DFT results

* LuIrSi (Pnma), temperature: 1200: PET-MAD, by classical dynamics at 300 K coefficient of linear thermal expansion (CLTE) at 300 K from MD simulations using a universal machine-learning potential 10.0 ×10⁻⁶ K⁻¹
* Au: GGA-PBE Poisson's ratio from the Hill-averaged bulk and shear moduli 0.436, polycrystalline longitudinal elastic wave velocity vl 3.017 km s⁻¹, isotropic aggregate VS 1.014 km s⁻¹, Debye temperature (elastic) 131.2 K, highest Γ-point phonon frequency of the simulation cell 145.2 cm^-1 [experiment: Poisson's ratio = 0.44 (annealed), longitudinal speed of sound = 3.24 km/s (polycrystal, 295 K), transverse speed of sound = 1200 m/s (293 K, hard drawn), Debye temperature = 162.3 K (compiled low-temperature limit)]
* Zn2P2O7 (P21/c): r²SCAN volume 10.9 Å^3/atom [experiment: Zn2P2O7 (C2/c): volume = 11.02 Å³/atom (350 K, diffraction)]
* SbAsO4 (C2/c): r²SCAN+D4 E_form -1.32 eV atom⁻¹